First-principles data

La<sub>2</sub>RuAlO<sub>6</sub> (R-3) by r²SCAN -> density of states N(E) averaged over approximately E<sub>F</sub> ± 0.2 eV 0.426 states/eV per atom, spin polarisation near the Fermi level -99.83 %, maximum spin magnetic moment on a single atom 0.739 μ_B
CaRu<sub>2</sub>O<sub>6</sub> (P-31m) by r²SCAN -> isotropic shear modulus μ (Hill approximation) 45.50 GPa, aggregate Young's modulus Y (VRH) 119.8 GPa, elastic tensor component C<sub>11</sub> 242.5 GPa, elastic tensor component C<sub>12</sub> 144.1 GPa, elastic tensor component C<sub>13</sub> 65.38 GPa, elastic tensor component C<sub>33</sub> 98.65 GPa
high-pressure clinoenstatite (MgSiO3) (C2/c), at 4 GPa by HSE -> calculated bandgap 6.81 eV [experiment: MgSiO3 (enstatite, Pbca) at ambient pressure: band gap 8.8 eV (300 K, normal-incidence specular reflectance)]
A15 trivanadium silicide, -2% uniaxial strain along [110] by MS-PBEl -> volume 12.8 Å³/atom [experiment: unstrained V3Si (Pm-3n): volume 13.24 Å³/atom (diffraction)]
VNi (Pmma) by r²SCAN -> V 3d projected DOS at the Fermi level (states/eV per V atom) 0.65, Ni 3d projected DOS at the Fermi level (states/eV per Ni atom) 0.39
Cu2MgGeTe4 (I-42m), holes by r2SCAN with spin–orbit coupling (remark: The undoped crystal's own electrons and holes change the coefficient by 10 μV/K or more up to 10¹⁸ per cm³ at 300 K, up to 10¹⁹ at 600 K and up to 10²⁰ at 900 K, and the second set's often at heavier doping and lower temperature too. Those values hang on the gap, and on giving electrons and holes the same relaxation time. r2SCAN usually makes a gap too narrow. HSE06 gives these bands a gap of 0.71 eV) -> maximum PF/τ at 600 K with a Seebeck coefficient of at least 100 μV/K in magnitude 16 ×10¹⁰ W/(m K² s)
ErYNCl<sub>3</sub> (C2/m) by r2SCAN+rVV10 -> hole effective mass along [010] 0.87 m_0
CoPt<sub>2</sub> (Cmcm) by r²SCAN -> product of resistivity and electron mean free path along the least favourable axis 11.4 ×10⁻¹⁶ Ω m², transport spin polarization 2 %
cubic ThN(100) on cubic Mg<sub>3</sub>NF<sub>3</sub>(100) by r2SCAN+rVV10 with HSE06 band edges (remark: this method failed a lab check: a barrier's change between two metals on one substrate) -> n-type SBH 1.84 eV, p-type SBH 3.65 eV
CrPt<sub>12</sub>Cu<sub>3</sub> (P4/mmm) by r²SCAN (remark: metallic, and in good metals electrons carry most of the heat) -> bulk modulus divided by modulus of rigidity 2.98, speed of sound (longitudinal) 4.36 km s⁻¹, shear wave velocity 2.10 km s⁻¹, average elastic wave velocity v<sub>m</sub> 2.36 km s⁻¹, Debye characteristic temperature 288 K, κ<sub>min</sub> 0.80 W/(m K)
ordered CuAl<sub>0.5</sub>Ga<sub>0.5</sub>Te<sub>2</sub> (I-4) by GGA-PBEsol (remark: without LO-TO splitting) -> maximum zone-center phonon frequency (no LO-TO splitting) 301 cm-1
Cd<sub>2</sub>AsCl<sub>2</sub> (P2<sub>1</sub>/c), H<sub>i</sub> center by DD-RSH-CAM -> (+1/-1) CTL above the VBM 1.23 eV, (+1/-1) CTL below the CBM 1.19 eV
Sr<sub>2</sub>MnPdO<sub>6</sub> (R-3) by r2SCAN+U -> average volume of strontium atoms by Bader partitioning 14.9 Å3, average volume of manganese atoms by Bader partitioning 6.7 Å3, average volume of palladium atoms by Bader partitioning 10.7 Å3, average volume of oxygen atoms by Bader partitioning 11.6 Å3
Y<sub>3</sub>C (R-3c) by r²SCAN -> density of states N(E) averaged over approximately E<sub>F</sub> ± 0.2 eV 1.374 states/eV per atom
Ca<sub>2</sub>MgAg<sub>5</sub> (I4/mmm) by r²SCAN -> optical absorption per unit volume of a small spherical particle in water between 400 and 700 nm 26 μm²/μm³, optical absorption per unit volume of a small spherical particle in water between 700 and 1350 nm 4.0 μm²/μm³
AlTaW<sub>2</sub>O<sub>8</sub> (P2/c) by r2SCAN+U -> number of electrons in occupied 2p states per O atom 5.0, oxygen 2p band centre (filled states only, valence band top at zero) -4.45 eV